DFT results

Within r²SCAN+U, CaVO3 (space group C2/c) is found to have a V/N of 10.8 Å³ per atom.
Within r²SCAN+rVV10, Cu2HfBr6 (space group R-3, rhombohedral) is found to have a V/N of 26.3 Å³ per atom.
Within PET-MAD-S 1.6 (machine-learned potential), monoclinic WO3 (space group P21/c) (+3% uniaxial strain along [010]) is found to have a V/N of 14.0 Å³ per atom. Experimentally, unstrained WO3 (P21/c) has a volume of 13.22 Å³/atom (diffraction).
Within r²SCAN, TiW2Mo4Al (space group R3m, rhombohedral) (R3m ordered phase, 75% dissimilar pairs) is found to have a V/N of 15.6 Å³ per atom.
RbTl2UCl8 (space group P2/m, monoclinic) was studied in r²SCAN+rVV10, where its V/N equals 32.8 Å³ per atom.
Sc2AuZn (space group P4/mmm, tetragonal) was studied in r²SCAN, where its V/N equals 18.9 Å³ per atom.
antifluorite dipotassium hexabromoosmate (+2% [111] uniaxial strain) was studied in GGA-PBEsol, where its V/N equals 29.7 Å³ per atom. As measured, unstrained K2OsBr6 (Fm-3m) has a volume of 30.35 Å³/atom (diffraction).
In2H2SeS (space group P-1, triclinic) (m/n superlattice, m = 2, n = 2) was studied in HSE06+D3, where its V/N equals 23.9 Å³ per atom.
Within r²SCAN+U, K2CaNpF8 (space group I-4m2, tetragonal) is found to have a V/N of 15.6 Å³ per atom.
Sr4Cu3Mn2O4Se4 (space group C222, orthorhombic) was studied in r²SCAN, where its V/N equals 17.3 Å³ per atom.
Within HSE, LuCuSe2 (space group R-3m) is found to have a V/N of 28.0 Å³ per atom.
Within r²SCAN, RaSrLaBiO6 (space group P-1, triclinic) is found to have a V/N of 16.8 Å³ per atom.
InGa3Se6 (space group P21) was studied in r²SCAN+rVV10, where its V/N equals 25.7 Å³ per atom.
Within r²SCAN, Mn2Fe3Ni5 (space group P4/mmm) (remark: doubtful: it relaxed to a cell whose proportions differ from the given one's by over 8%) is found to have a V/N of 11.6 Å³ per atom.
BaCeAgSe3 (space group Cmcm, orthorhombic) was studied in r²SCAN+rVV10, where its V/N equals 28.2 Å³ per atom.
Within r²SCAN, Cd2SiGeP2Bi2 (space group C2, monoclinic) is found to have a V/N of 27.3 Å³ per atom.
Within PET-OMAD-S+D3(BJ) (machine-learned potential), β-gallium sesquiselenide (space group Cc, monoclinic) ((001) in-plane biaxial strain of +1.6%) is found to have a V/N of 23.6 Å³ per atom. In experiments on unstrained Ga2Se3 (Cc), the volume is 24.56 Å³/atom (diffraction).
Within r²SCAN+rVV10, C16H10BrFO (space group P-1, triclinic) is found to have a V/N of 10.3 Å³ per atom.
Nb7Mo (space group I4/mmm, tetragonal) was studied in GGA-PBEsol, where its V/N equals 17.2 Å³ per atom.
Y2Zn2In (space group P4/mbm, tetragonal) was studied in r²SCAN, where its V/N equals 22.7 Å³ per atom.
Within r²SCAN+rVV10, SrCaMnSe3 (space group Cmcm, orthorhombic) is found to have a V/N of 26.1 Å³ per atom.
MoN2 (space group P-6m2) was studied in r²SCAN, where its V/N equals 9.4 Å³ per atom.
Ga2Te2Se (space group Cc, monoclinic) was studied in r²SCAN+rVV10, where its V/N equals 29.4 Å³ per atom.
Within r²SCAN+rVV10, dimanganese silicate olivine is found to have a V/N of 11.4 Å³ per atom. Measurements on it find a volume of 11.62 Å³/atom (diffraction).
Within r²SCAN, PdNi3Si2 (space group P-6m2) is found to have a V/N of 11.7 Å³ per atom.
TiSi4C5 (space group I-4) (+2.4% biaxial strain in the (001) plane) was studied in GGA-PBEsol, where its V/N equals 11.1 Å³ per atom.
BaZrPd2Sb2 (space group P-3m1, trigonal) was studied in r²SCAN, where its V/N equals 24.9 Å³ per atom.
Within BEEF-vdW, KRhTe2 (space group R-3m) is found to have a V/N of 29.4 Å³ per atom.
Within r²SCAN, Ti4TaRu5 (space group P4/mmm, tetragonal) is found to have a V/N of 14.7 Å³ per atom.
Within HSE, Cd2Ru2O7 (space group Fd-3m) is found to have a V/N of 11.8 Å³ per atom.
Within r²SCAN+rVV10, Cs2La2HfS6 (space group C2/m) is found to have a V/N of 32.1 Å³ per atom.
Within GGA-PBEsol, InGa2 (space group I4/mmm, tetragonal) is found to have a V/N of 20.3 Å³ per atom.